First-principles data

Q: What does r²SCAN+U+rVV10 give for monoclinic Mn(N2H5)Cl3·2H2O (space group P21/c)?
A: The V_zz(Mn) is 0.72 ×10²¹ V/m², the electric field gradient asymmetry η at the manganese nucleus is 0.72, the modulus of the manganese nuclear quadrupole coupling e²Qq/h is 5.76 MHz and the highest-frequency Mn NQR line is 1.59 MHz.

Q: What does RPBE give for diaspore (aluminum oxyhydroxide)?
A: The polycrystalline shear modulus G is 100 GPa, the effective isotropic Young modulus Y is 237 GPa, the isotropic Poisson's ratio is 0.180, the elastic stiffness coefficient c11 is 263 GPa, the elastic stiffness coefficient c12 is 84.4 GPa and the elastic stiffness coefficient c13 is 47.1 GPa.
As measured, it has a shear modulus of 117.2 GPa (by Brillouin spectroscopy, on a single crystal).